Crystal	Symmetry	System	Theory	Remark	Result	expt.
V5Fe	P4/mmm, tetragonal	-	MACE-MPA-0 (machine-learned potential)	-	atomic volume 12.9 Å3/atom	-
La2Ti3VO10	I-4m2	(101) surface, ending in TiO over O and O	r²SCAN	-	workfunction 2.44 eV	-
Pd7CuSb2	I4/mmm, tetragonal	-	r²SCAN	-	main component Vzz of the EFG tensor at Cu 0.46 ×10²¹ V/m²; asymmetry parameter η of the Cu EFG tensor 0.00; abs(CQ) for Cu 2.43 MHz; position of the highest-frequency peak in the copper NQR spectrum 1.22 MHz; main component Vzz of the EFG tensor at Sb -8.54 ×10²¹ V/m²; asymmetry parameter η of the Sb EFG tensor 0.00	-
Ti5PtZn4	P4/mmm, tetragonal	-	r²SCAN	-	Ti–Zn nearest-neighbor distance 2.70 angstrom; Ti–Pt nearest-neighbor distance 2.72 angstrom	-
C32H16GeI2N8	P-1, triclinic	-	r²SCAN+rVV10	-	n(Ge 4s) per atom summed over filled states 0.9; occupied Ge 4s band center relative to the valence band maximum -10.59 eV; n(Ge 4p) per atom summed over filled states 1.7; occupied Ge 4p band center relative to the valence band maximum -6.46 eV; n(C 2p) per atom summed over filled states 2.7; occupied C 2p band center relative to the valence band maximum -5.53 eV	-
Ni3TeO6	R-3	-	r²SCAN+U	-	mean Bader charge on nickel atoms 1.37 e; mean Bader charge on tellurium atoms 3.41 e; mean Bader charge on oxygen atoms -1.25 e	-
CdZnP4	P4_1, tetragonal	-	r²SCAN	-	magnetic moment per atom 0.00 μ_B/atom	-
TaSeO5	P1, triclinic	-	r²SCAN	without LO-TO splitting	highest-frequency Γ mode without LO–TO splitting 999 cm^-1	-
NdNiSi2	Cmcm, orthorhombic	-	r²SCAN	-	plasma frequency 4.60 eV; root-mean-square Fermi velocity 5.84 ×10⁵ m/s; product of resistivity and mean free path 14.7 ×10⁻¹⁶ Ω m²; lowest plasma frequency ωp 3.58 eV; maximum plasma frequency 5.17 eV; product of bulk resistivity and mean free path (ρ0λ) along the optimal axis 12.1 ×10⁻¹⁶ Ω m²	-
chalcopyrite-type zinc silicon phosphide	-	Sc_Zn defect, substituted fraction x = 1/8	BEEF-vdW	doubtful: the moment doesn't fit the electron count, so bands are partly filled on this k-mesh	calculated widest gap in the density of states around EF 1.336 eV; calculated HOMO-LUMO gap 0.000 eV	undoped ZnSiP2 (chalcopyrite, I-42d): band gap 2.17 eV
BaHfSe3	Pnma, orthorhombic	-	DD-r²SCANH with spin-orbit coupling	-	DD-r2SCANH minimum direct gap minus fundamental gap 0.00 eV	-
cubic zinc selenide	-	-	vdW-DF3-opt2	-	shear modulus of a randomly oriented polycrystal 27.3 GPa; isotropic modulus of elasticity E 71.3 GPa; aggregate Poisson's ratio 0.304; C11 82.9 GPa; C12 49.4 GPa; C13 49.4 GPa	shear modulus 29.1 GPa, Young's modulus 67 GPa (polycrystal, standard CVD), Poisson's ratio 0.28 (polycrystal, CVD), C11 81 GPa (cubic ZnS structure), C12 50.6 GPa (295 K, ultrasonic pulse echo)
X2-yttrium orthosilicate	C2/c, monoclinic	-	LDA	-	formation energy from the elements -3.73 eV per atom	formation enthalpy -2868 kJ/mol (high-temperature drop solution calorimetry)
Rb2LiTiSb2	Ibam, orthorhombic	-	r²SCAN+rVV10	-	magnetic moment per atom 0.00 μ_B/atom	-
Sb6O5F8	P1, triclinic	-	r²SCAN+rVV10 shifted to the HSE06 gap	-	RI (long-wavelength limit) 1.86; ion-clamped dielectric constant 3.46; n(589 nm) 1.91; Δn(λ → ∞) 0.086; 589 nm birefringence 0.096; Abbe number 26	-
Ba4Nb2WO12	R3m, rhombohedral	-	r²SCAN	-	max. phonon frequency 877 cm^-1; highest zone-center longitudinal optical phonon frequency 877 cm^-1; average phonon frequency ⟨ω⟩ 313 cm^-1; Debye temperature from the first moment of the phonon density of states 600 K; largest phonon band gap 31 cm^-1; ZPVE 58.2 meV/atom	-